Computed values

## Co1 Nb2 O6 (Pbcn)
r²SCAN+U results
mean electron effective mass: 3.00 m_e

## Al3 C5 Zr3 (P6_3/mmc), (10-11) slab, top layer ZrAlC, then AlC
r²SCAN results
work function: 4.37 eV

## C4 Ta2 Ti3 (C2/m)
r²SCAN results
rms displacement at 298 K (Ti, a): 0.051 Å
rms displacement at 298 K (Ti, b): 0.052 Å
rms displacement at 298 K (Ti, c): 0.051 Å
rms displacement at 298 K (Ta, a): 0.050 Å
rms displacement at 298 K (Ta, b): 0.048 Å
rms displacement at 298 K (Ta, c): 0.049 Å

## Ag1 Sc1 Se3 Sn1 (Cmcm)
r²SCAN results
bulk over shear modulus: 1.95
longitudinal sound speed: 3.49 km/s
transverse sound speed: 1.93 km/s
mean sound speed: 2.15 km/s
Debye temperature: 218 K
minimum lattice thermal conductivity: 0.48 W/(m K)

## Cu2 Te4 W1 (I-42m)
r²SCAN+rVV10 shifted to the HSE06 gap results
computed onset above band gap: 0.23 eV
onset of direct absorption at 10 per μm: 1.85 eV
direct absorption at 589 nm: 30 per μm
efficiency of an ideal solar cell 0.5 μm thick by direct absorption: 25.4 %

## Al2 Fe1 Rh1 (P4/mmm)
HSE results
volume: 12.3 Å³/atom

## Ca5 Cu2 N4 (P4/ncc)
r²SCAN results
bulk over shear modulus: 2.06
longitudinal sound speed: 6.03 km/s
transverse sound speed: 3.28 km/s
mean sound speed: 3.66 km/s
Debye temperature: 417 K
minimum lattice thermal conductivity: 1.0 W/(m K)

## C3 Nb5 Ta1 (R3)
LDA results
density of states within about 0.2 eV of the Fermi level: 0.404 states/eV per atom

## HfZr2Co2 (P4/mbm)
r²SCAN results
mean Bader charge (Hf): 0.71 e
mean Bader charge (Zr): 1.25 e
mean Bader charge (Co): -1.61 e

## Pd3Ag (I4/mmm)
r²SCAN results
mean Bader basin volume (Pd): 15.7 Å³
mean Bader basin volume (Ag): 14.9 Å³

## Ba1 Rh2 Si1 (R-3m)
MACE-MPA-0 (machine-learned potential) results
elastic constant C44: 23.12 GPa
Poisson's ratio (Hill average): 0.322
longitudinal speed of sound in a polycrystal: 3.912 km/s
transverse speed of sound in a polycrystal: 2.006 km/s
elastic Debye temperature: 237.3 K

## Mg1 O10 V4 (Pmm2)
r²SCAN+U results
electron mass (along a): 1.6 m_e
electron mass (along c): 34 m_e

## InAl3P4 (P-43m), Sn on In's site, in the growth that favours it most
r²SCAN with HSE06 band edges results
remark: further charges may be stable
formation energy with Fermi level at valence band top (charge +1): -1.24 eV

## Au1 Ca1 Cu1 (C2/m)
r²SCAN results
mean Bader basin volume (Ca): 13.7 Å³
mean Bader basin volume (Cu): 18.5 Å³
mean Bader basin volume (Au): 28.2 Å³

## Co8 Pt1 (I4/mmm), +1% uniaxial strain along [110]
MACE-MPA-0 (machine-learned potential) results
energy relative to the unstrained cell: 0.733 meV/atom
uniaxial stress, positive in tension: 2.054 GPa

## Al3 Cd1 Sb5 (Pna2_1)
r²SCAN+rVV10 results
net magnetic moment: 0.00 μB/atom

## Sm-type Y
r²SCAN results
shear modulus: 27.6 GPa
Young's modulus: 67.6 GPa
Poisson ratio: 0.23
density: 4.41 g/cm³
hydrostatic bulk modulus: 41.1 GPa
universal anisotropy index: 0.24
experiment: Y (P63/mmc): shear modulus = 25.6 GPa (298 K), Young's modulus = 63.5 GPa (CRC handbook value), density = 4.48 g/cm³, bulk modulus = 41.2 GPa (298 K); Y (hcp, P63/mmc): Poisson's ratio = 0.246

## Ga1 Pd1 Rh2 Sc4 (R-3m)
r²SCAN results
resistivity times mean free path along worst axis: 13.8 ×10⁻¹⁶ Ω m²

## La7Ti8Sb8O45(TeO3) (P1)
HSE results
remark: the magnetic order is undecided
largest atomic moment: 0.65 μB
magnetisation: 0.01 T

## Ag1 Hg1 O4 P1 (Fdd2)
r²SCAN results
volume: 13.7 Å³/atom

## Al4 C6 Zr3 (R-3m), at 300 K
r²SCAN results
remark: metallic, and in good metals electrons carry most of the heat; the lattice part leaves out scattering by electrons, so may be too high
electronic thermal conductivity by Wiedemann Franz at 300 K: 20 W/(m K)
lattice thermal conductivity: 23 W/(m K)
isotopically pure lattice thermal conductivity: 25 W/(m K)
lattice thermal conductivity in 100 nm grains: 15 W/(m K)
lattice thermal diffusivity: 9.7 mm²/s
isochoric heat capacity: 2.40 MJ/(m³ K)
heat capacity weighted anharmonic linewidth percent of frequency: 0.68

## K2NpBr4Cl2 (C2/m)
r²SCAN+U results
formation energy: -1.95 eV/atom

## Co5 Ta1 Ti4 (P4/mmm)
r²SCAN results
remark: metallic, and in good metals electrons carry most of the heat
bulk over shear modulus: 1.95
longitudinal sound speed: 5.93 km/s
transverse sound speed: 3.27 km/s
mean sound speed: 3.65 km/s
Debye temperature: 455 K
minimum lattice thermal conductivity: 1.2 W/(m K)

## Ba2 Ir2 N1 Sn2 (C2/m)
r²SCAN results
reflectance (450 nm): 36 %
reflectance (550 nm): 42 %
reflectance (633 nm): 43 %
reflectance (650 nm): 43 %

## 2D heterostructure bismuth oxychloride/WSTe
HSE06 with r²SCAN's spin-orbit shift results
remark: unreliable, as it has next to no gap
computed lower sheet's gap: 1.65 eV
computed upper sheet's gap: 3.51 eV

## Ag5 Pt3 (C2/m)
r²SCAN results
unscreened plasma energy of free electrons: 5.35 eV
least unscreened plasma energy over polarisations: 4.64 eV
plasmonic quality −ε1/ε2 at 633 nm: 0.67
sunlight absorbed by an opaque piece: 28 %
daylight through a 10 nm film: 27 %
width of hyperbolic range: 0.00 eV

## Bi2WO6 (Cmc21)
r²SCAN shifted to the HSE06 gap results
refractive index at long wavelengths: 2.34
electronic permittivity: 5.50
refractive index at 589 nm: 2.43
birefringence at long wavelengths: 0.025
birefringence at 589 nm: 0.033
Abbe number: 23

## Cs2BaPtO4 (I-4m2)
AM05 results
formation energy: -1.45 eV/atom

## CaAg (Cmcm)
r²SCAN results
daylight through a 10 nm film: 43 %
width of hyperbolic range: 0.00 eV
mean interband ε2 from 800 to 2500 nm: 27

## Cs1 Er1 O2 (P6_3/mmc)
r²SCAN+rVV10 results
formation energy: -3.01 eV/atom

## Na5BiTe4 (Immm)
r²SCAN+rVV10 results
nearest neighbours (Na–Te): 2.99 Å
nearest neighbours (Bi–Te): 3.20 Å

## CaC2O4 (Pmna), (301) surface, ending in CaCO2 over CO2, from the bulk band edges
r²SCAN results
surface electron affinity: 3.28 eV